Simulation summary

A-type gadolinium oxide, substitutional sodium on the gadolinium site, 16.7% Na-doped by PBEsol → lattice parameter a 3.712 Å, cell length c 5.768 Å, avg. dopant–NN distance (7 neighbors) 2.519 Å, atomic volume change ΔΩ/Ω0 -0.603 %
ordered In₀.₂₅Ga₀.₂₅Al₀.₅Sb (space group Cm) by r2SCAN → harmonic average of the effective mass of holes over crystal directions 0.137 mₑ
Li2IBr (space group P3m1) by r2SCAN+rVV10 → E(VB) − E(VB−1) 0.00 eV
BeCd₃SeTe₃ (space group R3m) by SevenNet-0 (machine-learned potential) → bulk modulus B 40 GPa
C₁₈H₂₄N₂O₄ (space group P1̄), at 1 GPa by HSE06+D3 → lattice parameter a 4.871 Å, unit-cell parameter b 6.779 Å, cell length c 11.90 Å, theoretical density 1.425 g/cc, average nearest-neighbor distance 1.126 Å, shortest O nearest-neighbour distance 1.015 Å [measured: C18H24N2O4 (P-1): a = 5.226, b = 6.893, c = 12.162 Å (single crystal, 93 K, single-crystal X-ray diffraction, on the paper's own axes)]
Ba₄Bi₂O (space group I4mm) by r2SCAN+rVV10 (remark: without LO-TO splitting) → ω_max(Γ) 217 cm^-1
barium cerate (space group Imma) by r2SCAN with spin–orbit coupling → valence-band spin-orbit splitting ΔSO 0.49 eV, SOC-induced valence-band spin splitting 0.00 meV, valence-band spin-splitting strength αv 0.00 eV Å, spin splitting of the conduction band 0.00 meV, spin-splitting coefficient αCB 0.00 eV Å
MgZnTe2 (space group P-4m2), at 300 K by r2SCAN+rVV10 → lattice contribution to the thermal conductivity 12 W m-1 K-1, isotopically pure κph 12 W m-1 K-1, κL at 100 nm grain size 4.9 W m-1 K-1, thermal diffusivity of the lattice 9.2 mm²/s, isochoric heat capacity Cv 1.28 MJ/(m³ K), mode-heat-capacity-weighted average anharmonic linewidth as a percentage of frequency 0.93
Pb2SnO4 (space group P42/mbc), at 600 K by r2SCAN → frequency at which the normalised accumulated lattice thermal conductivity for 100 nm crystallites reaches 50% 35 cm^-1, frequency at which the normalised accumulated lattice thermal conductivity for 100 nm crystallites reaches 90% 278 cm^-1
Gd₂CBr (space group P6₃/mmc) by r2SCAN → DOS at the Fermi level 0.25 per eV per atom
silver metaphosphate (space group P2₁/c), interstitial oxygen, defect formation energy minimized over growth conditions by r2SCAN with HSE06 band edges (remark: further charges may be stable) → ΔEf(q = 0) with the Fermi energy at the VBM 2.64 eV, ΔEf(q = -1) with the Fermi energy at the VBM 3.04 eV, ΔEf(q = -2) with the Fermi energy at the VBM 5.42 eV
strontium hydroxide (space group Pnma), substitutional chlorine on the oxygen site by HSE06 → charge-state transition level (+1/-1) referenced to the VBM 4.33 eV, charge-state transition level (+1/-1) under the CBM 1.59 eV
Ba₂LaAs₂Br (space group P3̄m1) by HSE06 → total magnetic moment per atom 0.0 μB/atom
Mg3Zn2O5 (space group Immm), at 6 GPa by PET-OMat-S (machine-learned potential) → volume 10 Å³/atom
KScCl₂F₂ (space group P4/mmm) by r2SCAN → E_form -3.2 eV per atom
NiPd12Zn3 (space group P4/mmm) by r2SCAN → volume 14 Å³/atom
Y₃IrO₆ (space group R3̄), n-type carriers by HSE06 with spin–orbit coupling (remark: The electrons are so heavy that they may hop rather than move in bands, which the calculation assumes) → Seebeck coefficient at 600 K and a carrier concentration of 1e+18 cm⁻³ -803 μV/K, Seebeck coefficient at 600 K and a carrier concentration of 1e+19 cm⁻³ -604 μV/K, Seebeck coefficient at 600 K and a carrier concentration of 1e+20 cm⁻³ -406 μV/K, Seebeck coefficient at 600 K and a carrier concentration of 1e+21 cm⁻³ -206 μV/K
InSbTe₂ (space group R3̄m) by r2SCAN+rVV10 → total magnetic moment per atom 0.0 μB/atom
Zr₂Ta₃Fe (space group P6₃/mmc) by r2SCAN → principal component of the electric field gradient at the zirconium site -0.90 ×10²¹ V/m², Zr quadrupolar asymmetry parameter ηQ 0.00, magnitude of CQ(Zr) 3.83 MHz, highest Zr NQR frequency 1.15 MHz, principal component of the electric field gradient at the tantalum site -10.7 ×10²¹ V/m², Ta quadrupolar asymmetry parameter ηQ 0.99
K₂CaCl₄ (space group C2/m) by HSE06 → volume 30 Å³/atom
Ca₂AgZn₃Al₄ (space group P4̄m2) by r2SCAN → mean Bader atomic volume of calcium 14.6 Å³, mean Bader atomic volume of silver 27.1 Å³, mean Bader atomic volume of zinc 25.6 Å³, mean Bader atomic volume of aluminum 15.6 Å³
SrLaGaSnO₆ (space group Pc) by r2SCAN → theoretical Eg (direct) 3.50 eV
BaNi₂Rh (space group R3̄m) by r2SCAN → volume-normalized absorption cross section of a small nanosphere in water (400–700 nm) 16 μm²/μm³, volume-normalized absorption cross section of a small nanosphere in water (700–1350 nm) 2.8 μm²/μm³
sodium hexafluorovanadate(III) (space group P2₁/c) by r2SCAN+U → number of 3d electrons per vanadium atom in filled states 2.9, barycentre of the filled part of the V 3d band referenced to the valence band edge Ev -2.40 eV, number of 2p electrons per fluorine atom in filled states 5.7, barycentre of the filled part of the F 2p band referenced to the valence band edge Ev -4.62 eV
Pr₄Mn₂As₅ (space group P3̄m1) by r2SCAN (remark: 4f levels left out) → theoretical electronic band gap 0.0 eV
Zr2TiPd4Sb4 (space group I-42m), electrons by HSE06 with spin–orbit coupling → maximum PF/τ at 300 K 13 ×10¹⁰ W/(m K² s), maximum PF/τ at 600 K 43 ×10¹⁰ W/(m K² s), maximum PF/τ at 900 K 69 ×10¹⁰ W/(m K² s)
Li5Cr2N5 (space group P-1) by HSE06 → theoretical Eg (direct) 0.91 eV
Be2Am2GeO7 (space group P-421m) by HSE06 → theoretical electronic band gap 3.1 eV
diindium pentatelluride(I) (space group Cc), temp. 300 K by r2SCAN+rVV10 → frequency at which the normalised accumulated lattice thermal conductivity for 100 nm crystallites reaches 50% 32 cm^-1, frequency at which the normalised accumulated lattice thermal conductivity for 100 nm crystallites reaches 90% 71 cm^-1
La₄AsNSe₂ (space group P2/m) by r2SCAN+rVV10 → avg. Im ε_inter for λ from 800 to 2500 nm 10
NiCo₂F₆ (space group P4₂/mnm), temp. 600 K by r2SCAN+U → cutoff frequency for 50% of the phonon heat transport 84 cm^-1, cutoff frequency for 90% of the phonon heat transport 210 cm^-1
YBi(AsO4)2 (space group I-4m2) by Boltzmann equation in r2SCAN → relative coherence contribution to the lattice thermal conductivity at 300 K (BTE, r2SCAN) 6.50 %, ratio of maximum to minimum directional lattice thermal conductivity at 300 K from the Boltzmann transport equation with the r2SCAN functional 1.49, κ_lat along the lowest-conductivity axis (T = 300 K, BTE, r²SCAN) 4.54 W m-1 K-1, mean phonon Γ/ω (r2SCAN, 300 K) 2.0 %, lattice thermal conductivity (κxx + κyy + κzz)/3 at 300 K (r2SCAN, BTE) 5.27 W m-1 K-1